{"compound": "PtLa2O2", "space_group": "I4/mmm, No. 139", "method": "r2SCAN", "volume [Å³ per atom]": 20}
{"compound": "AgSn", "space_group": "Amm2", "method": "r2SCAN", "volume [Å³ per atom]": 23}
{"compound": "paraelectric SbSI", "method": "r2SCAN+rVV10", "volume [Å³ per atom]": 30, "measured": "volume = 29.73 Å³/atom (diffraction)"}
{"compound": "Ga2BP3", "space_group": "P3m1, No. 156", "system": "biaxial ε∥ = -2.25%, (0001) plane", "method": "r2SCAN", "volume [Å³ per atom]": 17}
{"compound": "PtNO2F6", "space_group": "Cmmm", "system": "at 1.5 GPa", "method": "rVV10", "volume [Å³ per atom]": 12}
{"compound": "SnB2O3F2", "space_group": "Cm", "method": "r2SCAN+rVV10", "volume [Å³ per atom]": 10}
{"compound": "VMnO3", "space_group": "Cmcm, No. 63", "method": "r2SCAN+U", "volume [Å³ per atom]": 15}
{"compound": "alpha-Mn2SiO4", "method": "r2SCAN+U", "volume [Å³ per atom]": 12, "measured": "volume = 11.62 Å³/atom (diffraction)"}
{"compound": "Cs3BaPb2PoC2O6F3", "space_group": "P3m1, No. 156", "method": "r2SCAN", "volume [Å³ per atom]": 22}
{"compound": "TaLaN3", "space_group": "P1, No. 1", "method": "r2SCAN", "volume [Å³ per atom]": 14}
{"compound": "PtSn2SSe5", "space_group": "P3m1, No. 156", "system": "P = 2 GPa", "method": "optB88-vdW", "volume [Å³ per atom]": 24}
{"compound": "Ti4La2O11", "space_group": "P31c, No. 159", "method": "r2SCAN", "volume [Å³ per atom]": 11}
{"compound": "ordered In0.75Ga0.25Sb", "space_group": "Pm, No. 6", "method": "PET-MAD-S 1.6+D3(BJ) (machine-learned potential)", "volume [Å³ per atom]": 33}
{"compound": "RbHSe", "space_group": "P-1", "method": "PBEsol", "volume [Å³ per atom]": 28}
{"compound": "Zr3VC2P2", "space_group": "P-3m1", "method": "PBEsol", "volume [Å³ per atom]": 14}
{"compound": "HfCoRuSn", "space_group": "F-43m", "method": "r2SCAN", "volume [Å³ per atom]": 16}